Calculated properties

Compound; Space group; Case; experiment; Theory; Remark; Atomic volume [Å^3/atom]
Mn3CoIn4; P4/mmm; -; -; PBEsol; -; 16.0
hexagonal SrAgSb; P63/mmc; -; volume = 27.93 Å³/atom (diffraction); mBEEF; -; 28.8
zinc-blende indium phosphide; F-43m; -; volume = 25.27 Å³/atom (diffraction); PBEsol; -; 25.4
hexagonal Ta2Ti3CN4; P-6m2; -; -; BEEF-vdW; doubtful; 10.5
tetragonal Hf2Cu2In; P4/mbm; -; -; r²SCAN; -; 17.5
rhombohedral TiSnPtSe6; R3; -; -; rev-vdW-DF2; -; 23.6
monoclinic Rb2NaInBr4; P2/m; -; -; vdW-DF2; -; 38.5
monoclinic TiAsS4; P2/m; -; -; r2SCAN+rVV10; -; 20.1
tetragonal Mn5C3; I4/mcm; -; -; MACE-MPA-0 (machine-learned potential); doubtful: it relaxed to a cell whose proportions differ from the given one's by over 8%; 8.0
rhombohedral Mg2Pd3Bi2; R3m; -; -; r²SCAN; -; 20.1
BaCuUS4; P21/m; -; -; r²SCAN; -; 22.9
rhombohedral Ni3Cu2Si2; R-3m; -; -; r²SCAN; -; 11.4
hexagonal SrMg3Zn2; P6/mmm; -; -; r²SCAN; -; 23.7
orthorhombic Rb2Ag2HfS4; C222; -; -; r²SCAN; -; 27.7
rhombohedral EuAg4Sb2; R-3m; -; volume = 22.72 Å³/atom (295 K, diffraction); r²SCAN; -; 22.8
rhombohedral BaMgPdAl; R3m; -; -; r²SCAN; -; 27.3
trigonal Hf4In2CO; P-3m1; -; -; r2SCAN+SOC; -; 17.1
monoclinic Cs2PuO2F4; C2/m; -; -; r²SCAN; -; 20.2
B1 indium arsenide; -; uniaxial [110] strain of -4.5%; unstrained InAs (F-43m): volume = 27.79 Å³/atom (diffraction); OFR2; -; 22.2
orthorhombic ScPdZn2; Cmcm; -; -; r²SCAN; -; 16.6
tetragonal HfZnGa2; P4/mmm; -; -; MACE-MPA-0 (machine-learned potential); -; 16.6
trigonal ordered CsYS1.5Te0.5; P3m1; -; -; PBEsol; -; 30.0
tetragonal YCuMg14O16; P4/mmm; -; -; r²SCAN; -; 9.8
rhombohedral BiZnPTe; R-3m; (0001) biaxial strain, ε = +1%; -; PET-OMat-S+D3(BJ) (machine-learned potential); -; 25.3
monoclinic BSeF; C2/m; -; -; r2SCAN+rVV10; -; 16.3
trigonal HfPt4Se9Te; P3m1; (0001) biaxial strain, ε = +1.6%; -; r2SCAN+D3(BJ); -; 22.4
orthorhombic MnFe3N4; Fmm2; -; -; PBEsol; -; 9.2
trigonal NbSi5C6; P3m1; -; -; AM05; -; 11.0
tetragonal scheelite BVO; I41/a; -; BiVO4 (Pbcn): volume = 13.44 Å³/atom (diffraction); LDA+U; -; 12.4
hexagonal TiAgAl; P63/mmc; -; -; r²SCAN; -; 16.5
hexagonal ordered Mg2RhSn0.5Ge0.5; P-6m2; -; -; PET-MAD-S 1.6 (machine-learned potential); -; 18.3
monoclinic RbAgYCl5; C2/c; -; -; r2SCAN+rVV10; -; 29.7